Simulation summary

Compound; Symmetry; System; experiment; Functional; Remark; Result
hexagonal MoNi₅; P-62m, #189; under an applied pressure of 10 GPa; -; r2SCAN meta-GGA; -; calculated band gap 0.00 eV
tetragonal Ca₅Cu₂In; I4/mcm, #140; -; -; r2SCAN meta-GGA; -; resistivity times mean free path along worst axis 33.5 ×10⁻¹⁶ Ω m²
tetragonal As₄La₂MgNi₃; P-4m2, #115; -; -; r2SCAN meta-GGA; -; "elastic constant (C11) 162 GPa; elastic constant (C12) 68.8 GPa; elastic constant (C13) 73.9 GPa; elastic constant (C33) 149 GPa; elastic constant (C44) 60.3 GPa; elastic constant (C66) 41.1 GPa"
anatase (O₂Ti); -; -; a = 3.785, c = 9.494 Å (powder XRD); MS2; -; "lattice constant a 3.781 Å; lattice constant c 9.583 Å"
Ba5SrS2Se4; C2/m; -; -; GGA-PBEsol; -; lowest optical phonon at the zone centre (negative if imaginary) 60.50 cm⁻¹
orthorhombic ordered Mg₀.₅Zn₀.₅; Pmma, #51; -; -; r2SCAN meta-GGA; -; "interband ε2 (0.5 eV) 36; interband ε2 (0.75 eV) 45; interband ε2 (1 eV) 87; interband ε2 (1.25 eV) 67; interband ε2 (1.5 eV) 54; interband ε2 (2 eV) 19"
C49-TiSi₂(021)/Si(110) interface with Ni substituted for Ti; -; at a coverage of 1.19 × 10¹⁴ atoms cm⁻²; -; r2SCAN meta-GGA; "another sort of site lies lower; a nearly equal site gives another shift; an idealized interface; this method failed its lab check"; shift of the electron barrier (doped less clean) 0.18 eV
4H-CSi; -; H-Si pair (Hᵢ–Si_{C}); -; HSE06 hybrid DFT; -; "transition level above valence band (+1/-1) 1.85 eV; transition level below conduction band (+1/-1) 1.29 eV"